At the hybrid DFT (HSE06) level, SrMnRuO5 (C2) shows a calculated minimum direct band gap of 2.13 eV. According to DFT (r2SCAN), triclinic C4 K3 N4 O2 Re1 (P-1) has a calculated minimum direct band gap of 2.84 eV and a calculated band gap including spin-orbit coupling of 2.78 eV. According to hybrid DFT (HSE06), orthorhombic As4 Be1 Ga2 Sn1 (Pmn2_1) has a calculated minimum direct band gap of 1.33 eV. At the hybrid DFT (HSE06) level, rhombohedral Cl6 Pd1 Sr1 (R-3m) shows a calculated minimum direct band gap of 1.77 eV and a calculated band gap including spin-orbit coupling of 1.75 eV. According to hybrid DFT (HSE06), trigonal Ge2 O7 Pb2 Tl2 (P-3m1) has a calculated minimum direct band gap of 3.59 eV, a calculated band gap including spin-orbit coupling of 3.46 eV and a calculated direct gap E_g,dir with spin-orbit coupling included of 3.52 eV. At the r2SCAN+rVV10 level, monoclinic Rb2 S1 Se2 Si1 (C2/m) shows a calculated minimum direct band gap of 2.86 eV. According to hybrid DFT (HSE06), cubic Hf1 K2 O6 Te1 (Fm-3m) has a calculated minimum direct band gap of 4.40 eV, a calculated band gap including spin-orbit coupling of 4.37 eV and a calculated direct gap E_g,dir with spin-orbit coupling included of 4.41 eV. At the hybrid DFT (HSE06) level, monoclinic Nd2Ti2O7 (P2_1) (remark: 4f levels left out) shows a calculated minimum direct band gap of 4.55 eV. According to r2SCAN+rVV10, monoclinic Br6 Pu1 Rb1 (C2/m) has a calculated minimum direct band gap of 0.28 eV and a calculated band gap including spin-orbit coupling of 0.51 eV. According to DFT (r2SCAN), ScTa3N6 (Pmn21) has a calculated minimum direct band gap of 1.85 eV. According to r2SCAN+rVV10, monoclinic Br2 Hg1 O2 Ra2 (C2/m) has a calculated minimum direct band gap of 3.92 eV and a calculated band gap including spin-orbit coupling of 3.51 eV. At the r2SCAN+U level, cubic double perovskite Sr2NiWO6 shows a calculated minimum direct band gap of 3.71 eV and a calculated band gap including spin-orbit coupling of 3.53 eV. In the lab, Sr2NiWO6 (I4/m) shows a band gap of 3.17 eV (powder, diffuse reflectance) and a band gap of 3.3 eV (powder, UV-vis diffuse reflectance). According to hybrid DFT (HSE06), monoclinic Au2 Co1 In1 O6 (C2/c) has a calculated minimum direct band gap of 2.57 eV and a calculated band gap including spin-orbit coupling of 2.53 eV. According to hybrid DFT (HSE06), monoclinic EuI2·2H2O (C2/c) has a calculated minimum direct band gap of 3.58 eV and a calculated band gap including spin-orbit coupling of 3.27 eV. According to hybrid DFT (HSE06), monoclinic Na4 O6 Te1 Zn1 (C2/m) has a calculated minimum direct band gap of 3.82 eV, a ρ of 4.42 g/cm3 and a ΔE vs. competing phases of 29 meV per atom. At the hybrid DFT (HSE06) level, Ba2LuBiO6 (R-3) shows a calculated minimum direct band gap of 3.52 eV. According to hybrid DFT (HSE06), K2Li4AsP (Pmm2) has a calculated minimum direct band gap of 1.50 eV and a calculated band gap including spin-orbit coupling of 1.50 eV. According to DFT (r2SCAN), hexagonal N3 Nb1 Sr3 (P6_3/m) has a calculated minimum direct band gap of 1.19 eV. According to DFT (r2SCAN), monoclinic Bi2 O16 Te2 W3 (C2/c) has a calculated minimum direct band gap of 3.38 eV and a calculated band gap including spin-orbit coupling of 3.16 eV. At the hybrid DFT (HSE06) level, triclinic C1 Cl12 Ti6 (P1) shows a calculated minimum direct band gap of 2.01 eV. According to hybrid DFT (HSE06), cubic Ag3 F12 Rb1 Zn4 (Im-3) has a calculated minimum direct band gap of 3.84 eV and a calculated band gap including spin-orbit coupling of 3.77 eV. According to hybrid DFT (HSE06), MgScVO4 (C2/m) has a calculated minimum direct band gap of 3.12 eV. At the GW (G0W0@r2SCAN) level, NaNb3O8 (Ibam) shows a calculated minimum direct band gap of 3.94 eV, a renormalisation factor Z at the valence-band maximum of 0.75, a QP renormalization factor Z_CBM of 0.78, a calculated band gap including spin-orbit coupling of 3.88 eV and a calculated direct gap E_g,dir with spin-orbit coupling included of 3.94 eV. At the hybrid DFT (HSE06) level, orthorhombic Ag1 S1 Sb1 (Pnma) shows a calculated minimum direct band gap of 0.86 eV, a calculated band gap including spin-orbit coupling of 0.70 eV and a calculated direct gap E_g,dir with spin-orbit coupling included of 0.79 eV. At the hybrid DFT (HSE06) level, hexagonal YMnO3 (P6_3cm) shows a calculated minimum direct band gap of 2.62 eV. Measurements on it find an optical gap of 1.35 eV (powder, absorption edge). According to hybrid DFT (HSE06), Cu2CdGeTe2Se2 (C2) has a calculated minimum direct band gap of 0.79 eV, a calculated band gap including spin-orbit coupling of 0.66 eV and a calculated direct gap E_g,dir with spin-orbit coupling included of 0.66 eV. At the hybrid DFT (HSE06) level, CoSc6Te5 (C2/m) shows a calculated minimum direct band gap of 0.39 eV. At the DFT (r2SCAN) level, Li2EuGeO2S2 (C2) shows a calculated minimum direct band gap of 0.88 eV. At the hybrid DFT (HSE06) level, triclinic Ag1 Cl8 Li2 Os1 (P-1) shows a calculated minimum direct band gap of 0.81 eV. According to hybrid DFT (HSE06), cubic Al6 Ca4 O12 S1 (I-43m) has a calculated minimum direct band gap of 4.96 eV and a calculated band gap including spin-orbit coupling of 4.94 eV. At the hybrid DFT (HSE06) level, monoclinic C5H7N2O3PZn (P2_1/c) shows a calculated minimum direct band gap of 4.05 eV and a calculated band gap including spin-orbit coupling of 4.03 eV. According to hybrid DFT (HSE06), orthorhombic LaGaO3 (Pnma) has a calculated minimum direct band gap of 5.51 eV and a calculated band gap including spin-orbit coupling of 5.42 eV. Measurements on LaGaO3 (Pnma) find a band gap of 4.4 eV.